Computed values

At the hybrid DFT (HSE06) level, SrZnCu2As2 (P-3m1) shows a density of states within about 0.2 eV of the Fermi energy of 0.025 states/eV per atom.
At the DFT (r2SCAN) level, Cs4Ag2PAs (Amm2) (-1.6% biaxial strain in the (100) plane) (remark: doubtful) shows a conduction-band effective mass of 0.40 mₑ.
According to DFT (r2SCAN), a (001) slab of Ga2Si2O7 (P2_1/c) has an adsorption energy (E_ads) of H2O of -1.45 eV.
According to r²SCAN+rVV10, C12H20N4O2 (P-1) has a convex hull distance ΔE_hull of 146 meV/atom, an atomization energy per atom of 4.53 eV per atom and a ρ of 1.38 g/cm³.
According to DFT (r2SCAN), MgCdZn2S4 (I-42m) has a S c-axis RMS displacement at 298 K of 0.097 Å and a u_rms of S perpendicular to c at 298 K of 0.099 Å.
At the PET-OMat-S (machine-learned potential) level, Fe3Al5 (P4/mmm) shows a C44 of 136.5 GPa, a VRH Poisson's ratio of 0.217, a polycrystalline P-wave velocity of 7.585 km s⁻¹, a speed of sound (shear waves, polycrystal) of 4.562 km s⁻¹ and a Debye characteristic temperature from elastic data of 646.9 K.
At the DFT (r2SCAN) level, SnGe2SiO8 (P2/m) shows a mean electronic dielectric constant ε_∞ of 3.886 and a direction-averaged n(0) of 1.971.
According to r²SCAN+SOC, Ge2NiCl6 (P-3) has a conduction-band effective mass of 3.13 mₑ.
According to DFT (r2SCAN), TbNi4Si (Cmmm) has a % change in a per 1% change in cell volume of 0.41, a percentage b-axis strain at 1% volumetric strain of 0.34 and a Δc/c_0 in percent at a ΔV/V_0 of 1% of 0.24.
At the DFT (r2SCAN) level, Sr3Al2ZrO8 (P-3m1) (remark: has imaginary modes; without LO-TO splitting) shows a top zone-centre optical mode of 916 1/cm.
At the r²SCAN+rVV10 level, Cs3K2CuSb2 (R-3m) shows a Cs 5p orbital occupancy per atom of 6.0, a VBM-referenced center of mass of the occupied Cs 5p partial DOS of -9.93 eV, a K 3p orbital occupancy per atom of 6.0, a VBM-referenced center of mass of the occupied K 3p partial DOS of -14.94 eV, a Cu 3d orbital occupancy per atom of 9.9 and a VBM-referenced center of mass of the occupied Cu 3d partial DOS of -1.85 eV.
At the DFT (r2SCAN) level, Sc3RhIr2 (P-3m1) shows a Fermi-level DOS including spin-orbit effects of 0.25 per eV per atom and an atomization energy per atom with SOC of 6.11 eV per atom.
According to revPBE, LaAu (Pnma) has a cell parameter a of 7.701 Å, a lattice constant b of 4.942 Å and a c-axis lattice parameter of 6.008 Å. In the lab, LaAu (Pnma) shows a = 7.605 Å (single crystal, 295 K, single-crystal X-ray diffraction, on the paper's own axes).
According to DFT (r2SCAN), ZnMnGa4S8 (P-4) (at 300 K) has an upper cut-off frequency enclosing 50% of the integrated spectral thermal conductivity κ(ω) of 48 1/cm and an upper cut-off frequency enclosing 90% of the integrated spectral thermal conductivity κ(ω) of 79 1/cm.
At the r²SCAN+rVV10 level, MgZnTe2 (Pna2_1) shows a m_h* (∥ a) of 0.84 mₑ, a hole effective mass along the b axis of 0.98 mₑ and a hole mass parallel to the c-axis of 1.4 mₑ.
At the DFT (r2SCAN) level, Cs2Au5In8 (P3m1) shows a heat of formation of -0.3 eV per atom.
At the r²SCAN+U level, perovskite YVO3 (Pnma) shows a % change in a per 1% change in cell volume of 0.27, a percentage b-axis strain at 1% volumetric strain of 0.36 and a Δc/c_0 in percent at a ΔV/V_0 of 1% of 0.37.
At the DFT (r2SCAN) level, copper(II) tantalate (Imm2) shows a volume of 12 Å^3/atom.
At the PBEsol on HSE06 bands level, conduction-band electrons in chalcopyrite-type zinc silicon diphosphide shows an a-axis conductivity mass at 300 K of 0.28 mₑ and an inertial (conductivity) effective mass parallel to c at 300 K of 0.87 mₑ.
According to DFT (r2SCAN), Y2Co2Cu (Immm) (remark: metallic, and in good metals electrons carry most of the heat) has a bulk modulus divided by modulus of rigidity of 2.51, a longitudinal sound velocity of 4.61 km s⁻¹, a sound velocity v_T (shear mode) of 2.35 km s⁻¹, a mean acoustic wave velocity of 2.63 km s⁻¹, a Debye temperature θ_D of 299 K and an amorphous limit of the lattice thermal conductivity of 0.75 W/(m K).
According to r²SCAN+rVV10, Mg5Pd6Sn (P2/m) has a density of states within about 0.4 eV of the Fermi energy of 0.367 states/eV per atom.
At the DFT (r2SCAN) level, Sr5Au4Ge (P4/mmm) shows a R at λ = 450 nm of 24 %, a R at λ = 550 nm of 47 %, a R at λ = 633 nm of 60 % and a R at λ = 650 nm of 63 %.
According to r²SCAN+U shifted to the HSE06 gap, cordylite (NaBaCe2(CO3)4F) has a photon energy hν at the 1 per micron onset of direct absorption of 6.43 eV, a calculated offset of the absorption onset above the band gap of 1.89 eV, a photon energy hν at the 10 per micron onset of direct absorption of 7.87 eV, a 589 nm absorption coefficient due to k-conserving transitions of 0.00 per μm and an ideal solar cell efficiency η (thickness L = 0.5 μm, direct absorption) of 0.0 %.
At the r²SCAN with HSE06 band edges level, a substitutional Bi impurity at the Pb site (BiPb) in palmierite (lead potassium sulfate) (remark: further charges may be stable) shows a charge-state transition level (0/+) referenced to the VBM of 4.17 eV, a charge-state transition level (0/+) under the CBM of 1.89 eV, a charge-state transition level (-/0) referenced to the VBM of 4.69 eV and a charge-state transition level (-/0) under the CBM of 1.37 eV.